IrPTe (P213) by r2SCAN meta-GGA → dNN(Ir–P) 2.42 Å, dNN(P–Te) 2.51 Å
Br8H2OsRb (P-1) by r2SCAN+rVV10 → largest spin magnetic moment in an atom-centered sphere 1.62 μB
CoGaIrZn (F-43m) by r2SCAN meta-GGA → unscreened Drude plasma energy 5.14 eV, lowest bulk plasmon energy 19.70 eV, plasmonic figure of merit −ε′/ε″ at 633 nm 0.50, percentage of solar radiation absorbed by an opaque slab 38 %, visible transmittance T_vis at a film thickness of 10 nm 26 %, interband ε2 averaged over 800–2500 nm 34
AlCoGa2 (Cmcm) by r2SCAN meta-GGA (remark: metallic, and in good metals electrons carry most of the heat) → Pugh's ductility index (B/G) 2.00, longitudinal wave velocity 5.41 km s⁻¹, transverse elastic wave velocity vt 2.96 km s⁻¹, Debye-averaged speed of sound 3.30 km s⁻¹, Debye temperature 409 K, κph,min 1.1 W/(m K)
AlCo2Mo (P4/mmm) by r2SCAN meta-GGA → ε″ (interband, 0.5 eV) 28, ε″ (interband, 0.75 eV) 32, ε″ (interband, 1 eV) 38, ε″ (interband, 1.25 eV) 38, ε″ (interband, 1.5 eV) 30, ε″ (interband, 2 eV) 25
Ag2SiTe3 (Imm2) by r2SCAN+rVV10 → crystal density 5.79 g/cm^3, formation energy with respect to competing phases 40 meV per atom, cohesive energy per atom 3.16 eV atom⁻¹, electronic DOS g(EF) 0.12 per eV per atom
gamma-N4Si3 (Fd-3m), V_Si, 16d site (0.5, 0.5, 0.5) by HSE06 hybrid DFT → acceptor ionization energy (-/0) 1.48 eV, acceptor level (-/0) below Ec 3.27 eV, double acceptor level (2-/-) above Ev 1.88 eV, double acceptor level (2-/-) below Ec 2.87 eV, triple acceptor level (3-/2-) above Ev 2.16 eV, triple acceptor level (3-/2-) below Ec 2.59 eV
Dy2Mn3Si5 (P4/mnc) by r2SCAN meta-GGA → 5d-projected local density of states at the Fermi level per eV per dysprosium atom 0.38, 3d-projected local density of states at the Fermi level per eV per manganese atom 0.71, 3p-projected local density of states at the Fermi level per eV per silicon atom 0.14
S5Sc4Y (Immm) by r2SCAN meta-GGA → avg. Bader vol. (Y) 14.4 Å^3, avg. Bader vol. (Sc) 11.0 Å^3, avg. Bader vol. (S) 25.1 Å^3
F6KPuSr (P-31c) by r2SCAN meta-GGA → theoretical Eg 1.3 eV
As3CuSn2 (Cc) by r2SCAN meta-GGA → crystal density 5.69 g/cm^3, formation energy with respect to competing phases -51 meV per atom, cohesive energy per atom 3.25 eV atom⁻¹, electronic DOS g(EF) 0.02 per eV per atom
Ge3La2Pd (Pmm2) by r2SCAN meta-GGA → ε″ (interband, 0.5 eV) 35, ε″ (interband, 0.75 eV) 37, ε″ (interband, 1 eV) 23, ε″ (interband, 1.25 eV) 26, ε″ (interband, 1.5 eV) 24, ε″ (interband, 2 eV) 19
Ba2ZnSbN (P21/m), holes by r2SCAN+SOC (remark: The undoped crystal's own electrons and holes change the coefficient by 10 μV/K or more up to 10¹⁸ per cm³ at 600 K and up to 10¹⁹ at 900 K, and the second set's often at heavier doping and lower temperature too. Those values hang on the gap, and on giving electrons and holes the same relaxation time. r2SCAN usually makes a gap too narrow. HSE06 gives these bands a gap of 0.96 eV) → Seebeck coefficient (1e+18 cm⁻³ doping, 900 K) 236 uV/K, Seebeck coefficient (1e+19 cm⁻³ doping, 900 K) 346 uV/K, Seebeck coefficient (1e+20 cm⁻³ doping, 900 K) 200 uV/K, Seebeck coefficient (1e+21 cm⁻³ doping, 900 K) 44 uV/K
Pd6Sb2As (P-62m) by r2SCAN meta-GGA → free-carrier plasma frequency 4.93 eV, root mean square (RMS) electron velocity on the Fermi surface 4.83 ×10⁵ m/s, product of electrical resistivity ρ and carrier mean free path λ 12.0 ×10⁻¹⁶ Ω m², min. plasma freq. 4.39 eV, max. plasma freq. 5.18 eV, ρ0λ along the best axis 11.2 ×10⁻¹⁶ Ω m²
eta-Nb3Fe3N (Fd-3m) by r2SCAN+SOC → niobium orbital moment m_orb for S ∥ a 0.003 μB
C8H16Au2N8Ni (C2/m) by r2SCAN+rVV10 → spin splitting between the valence band edges 0.72 eV, opposite-spin conduction band edge above the CBM 0.02 eV
GaPtV6 (Amm2) by r2SCAN meta-GGA → volume per atom 14 Å³ per atom
K4LiNp3O12 (I4/mmm), 237Np Mössbauer resonance by r2SCAN meta-GGA → mean IS (vs. NpAl2) -67 mm/s
DyMnFe (Imma), (001) surface by r2SCAN meta-GGA → surface energy 1.5 J m⁻²
NiPd8Sr3 (0001) surface (R3m) by r2SCAN meta-GGA → surface energy 1.0 J m⁻²
NiPt (R-3m), +1% equibiaxial strain in (11-20) by DFT (PBEsol) → average DOS within approximately ±0.2 eV of the Fermi level 1.493 states/eV per atom, ⟨vF⟩ 3.314 10⁵ m/s, spin polarization P close to the Fermi level -65.22 %, largest single-site spin moment (m_max) 0.775 μB, strain-induced change in total energy 3.572 meV per atom, ⟨σ∥⟩ (tension positive) 4.305 GPa [experiment: unstrained Ni0.5Pt0.5 (alloy, Fm-3m): ordered moment 0.28 μB (for Ni, magnetic diffuse neutron scattering)]
Co4Fe3Mn (P4/mmm) by r2SCAN+SOC → cobalt orbital moment m_orb for S ∥ c 0.056 μB, cobalt orbital moment m_orb for S ∥ a 0.056 μB
KP3O8 (P-3) by r2SCAN meta-GGA → electron DOS mass mde 0.63 m₀, effective conduction band density of states (300 K) 1.2e+19 cm^-3, E_CB2 − E_CB1 1.99 eV, hole mass 3.3 m₀, m*_DOS,h 5.0 m₀, 300 K effective density of valence-band states NV 2.8e+20 cm^-3
PbS4Sr3 (P4/mmm) by PET-OMat-S+D3(BJ) (machine-learned potential) → volume per atom 27 Å³ per atom